orthorhombic W2CrReB4 (space group Pmm2), NM calculation; DFT (r2SCAN); bulk modulus 352 GPa
rhombohedral perovskite RbGeBr3; DFT (r2SCAN); bulk modulus 9 GPa
trigonal HfWC (space group P3m1); DFT (r2SCAN); bulk modulus 249 GPa
rhombohedral BiAlO3 (space group R3c); r²SCAN+rVV10; bulk modulus 144 GPa
zinc blende ZnS, under uniaxial strain of +2% in the [110] direction; DFT-PBEsol; bulk modulus 77 GPa; vs measured: unstrained ZnS (zincblende, F-43m): bulk modulus = 77.6 GPa
cubic Laves phase CaPd2; DFT (r2SCAN); bulk modulus 105 GPa
LaVO4 (space group I41/a), no spin; DFT (r2SCAN); bulk modulus 135 GPa; vs measured: LaVO4 (P21/c): bulk modulus = 99 GPa (equation of state)
trigonal BaGaGeH (space group P3m1); PET-OMAD-S (machine-learned potential); bulk modulus 45 GPa